{"formula": "Rh3V", "sg": "#221", "xc": "PET-MAD-S 1.6 (machine-learned potential)", "wavenumber of the lowest-lying optical phonon at the Brillouin zone centre (negative if imaginary) [cm⁻¹]": 148.3}
{"formula": "C2Sc7Sn3", "sg": "#65", "xc": "r2SCAN", "Fermi-level density of states g(EF) in the presence of SOC [per eV per atom]": 0.42}
{"formula": "Co2Pt", "sg": "#12", "xc": "r2SCAN", "spontaneous magnetization [T]": 1.35, "spin polarization at the Fermi level [%]": -69}
{"formula": "PtRh", "sg": "#59", "xc": "PBEsol", "bulk modulus [GPa]": 293}
{"formula": "Ge6Nb5Ti5", "sg": "#38", "xc": "r2SCAN", "lightness (L*)": 77, "a* coordinate in CIELAB color space": 1, "CIELAB yellow-blue coordinate b*": 3, "C*ab": 3}
{"formula": "BiO2PPd2Sc2", "sg": "#99", "xc": "r2SCAN", "ρ [g/cc]": 7.024, "mean nearest-neighbor separation [Å]": 2.283, "lattice parameter along the a axis [Å]": 3.800, "cell length c [Å]": 9.410, "average Sc-site bond length (4 nearest neighbors) [Å]": 2.108}
{"formula": "La4Ni3FeO12", "sg": "P-1", "xc": "r2SCAN+U", "3d-projected electron count per Fe site in the occupied bands": 5.6, "mean energy of the filled iron 3d states measured from the Fermi level [eV]": -6.41, "2p-projected electron count per O site in the occupied bands": 4.9, "mean energy of the filled oxygen 2p states measured from the Fermi level [eV]": -3.08}
{"formula": "NbMn2", "sg": "P63/mmc", "case": "(10-10) surface, 4.1 Å film", "xc": "LDA", "magnetization M [Bohr magnetons per atom]": 0.4}
{"formula": "a-Al0.65Ti0.19La0.16Ox", "xc": "r2SCAN+rVV10", "remark": "a learned potential made the glass; this method failed its lab check; its conductivities tend to be low", "thermal conductivity at 600 K from Allen-Feldman theory [W/mK]": 1.33}
{"formula": "Cd4S3Se", "sg": "#139", "case": "uniaxial strain ε = -2% along [100]", "xc": "LDA", "mean density of states in a window of roughly ±0.2 eV centred on EF [states/eV per atom]": 0.187}
{"formula": "amorphous aluminum-oxygen (40 at.% Al and 60 at.% O)", "case": "arsenic-on-aluminum substitution (AsAl), mean value for the sites sampled", "xc": "HSE06", "remark": "this method failed its lab check; a learned potential made the glass", "U_eff = E(q+1) + E(q−1) − 2E(q) at q = +1 [eV]": -0.72, "U_eff = E(q+1) + E(q−1) − 2E(q) at q = 0 [eV]": 2.80}
{"formula": "Ca3NiPd8", "sg": "#166", "xc": "r2SCAN", "bulk modulus [GPa]": 114}
{"formula": "As3LiSi3", "sg": "#62", "xc": "r2SCAN+rVV10", "average volume per atom [Å3/atom]": 23}
{"formula": "Pd2PtSn", "sg": "#123", "case": "(001) in-plane biaxial strain of -4.5%", "xc": "vdW-DF2", "computed VBM–CBM gap [eV]": 0.0}
{"formula": "K3GdBr6", "sg": "P21/c", "xc": "r2SCAN+U, at the ground state's structure", "predicted Ce³⁺ 5d level position below the host CBM [eV]": 0.93}
{"formula": "HfS2", "sg": "#186", "xc": "optB88-vdW", "average volume per atom [Å3/atom]": 23}
{"formula": "geikielite (MgTiO3)", "sg": "R-3", "xc": "revPBE", "lattice parameter along the a axis [Å]": 5.129, "cell length c [Å]": 14.160, "observed": "a = 5.054, c = 13.898 Å (geikielite, ilmenite type, 299 K, X-ray diffraction)"}
{"formula": "cubic SrCl2 (111)/SiC (110) [F-43m] interface", "xc": "r2SCAN+rVV10 with HSE06 band edges", "valence band step from SiC to SrCl2 [eV]": -2.17, "conduction band step from SiC to SrCl2 [eV]": 2.25}
{"formula": "Pb2Se2TeZn", "sg": "#164", "xc": "r2SCAN", "wavenumber of the lowest-lying optical phonon at the Brillouin zone centre (negative if imaginary) [cm⁻¹]": -47.22}
{"formula": "Br7Fe2K2", "sg": "#2", "xc": "r2SCAN+U+rVV10", "average volume per atom [Å3/atom]": 33}
{"formula": "FeHf6Rh5", "sg": "#65", "xc": "r2SCAN", "magnitude of ms(Fe) with SOC [μ_B]": 1.99}
{"formula": "orthorhombic CuTe (001) on top of hexagonal AlN (10-10)", "xc": "r2SCAN+rVV10", "minimum interfacial distance [Å]": 2.94, "interfacial dipole shift [eV]": -0.390}
{"formula": "AsGaInP", "sg": "#156", "case": "(10-10) in-plane biaxial strain of +1.6%", "xc": "PBEsol", "average volume per atom [Å3/atom]": 25}
{"formula": "rock-salt YbS", "sg": "Fm-3m", "xc": "BLYP", "bulk modulus [GPa]": 53, "observed": "bulk modulus = 72 GPa (powder, high-pressure X-ray diffraction)"}